Calculated properties

compound & symmetry & system & method & result & experiment \\
\hline
In$_{2}$AlAs$_{3}$ & P3m1, trigonal & - & PBE0 & calculated smallest valence-to-conduction band gap at the same k-point 1.542 eV & - \\
Th5O8Te2 & I4/mmm & - & r2SCAN+rVV10 & crystal density 9.47 g/cc; decomposition energy (negative if stable) 7 meV per atom; energy of cohesion 7.69 eV per atom & - \\
Ru$_{2}$ZrGa & Fm-3m, cubic & - & PBEsol with the coupling to phonons & linear specific heat coefficient 13.14 mJ/(mol K²) & - \\
CaV$_{2}$O$_{6}$ (calcium metavanadate) & C2/m, monoclinic & - & r2SCAN+rVV10 & cell volume per atom 13.4 Å³/atom & - \\
InP (indium(III) phosphide) & - & +0.75% uniaxial deformation along [001] & DFT-PBEsol & crystal density 4.755 g/cc; mean nearest-neighbour distance 2.548 angstrom; shortest In–X distance (X in the first shell) 2.548 angstrom; longest In bond length in the first coordination shell 2.548 angstrom; mean ε$_{trans}$ -0.264 % & unstrained InP (F-43m): density = 4.784 g/cm³ \\
Hf$_{11}$Ge$_{5}$O$_{32}$ & P2, monoclinic & - & DFT-HSE06 & heat of formation -2.98 eV per atom & - \\
RbTiF5 & C2/m & - & DFT-r2SCAN & heat of formation -3.56 eV per atom & - \\
rhombohedral BTO & - & -1.5% uniaxial deformation along [0001] & DFT (LDA) & cell volume per atom 12.3 Å³/atom & unstrained BaTiO3 (R3m): volume = 12.84 Å³/atom (diffraction) \\
TiAl3 & Fmmm & - & DFT-PBEsol & Debye temperature (elastic) 686.5 K & TiAl3 (I4/mmm): Debye temperature = 681 K (single crystal, 295 K, from elastic constants, ultrasonic velocities) \\
LiAlSi$_{3}$O$_{8}$ & C2, monoclinic & - & DFT-r2SCAN & crystal density 2.33 g/cc; energy of cohesion 6.19 eV per atom & LiAlSi3O8 (phase not stated): density = 2.41 g/cm³ \\
FeAsTe & P21/c & - & r2SCAN+rVV10 & magnetic moment 0.00 μB/atom & - \\
ZrMnFe & Imma, orthorhombic & - & DFT-r2SCAN & heat of formation -0.13 eV per atom & - \\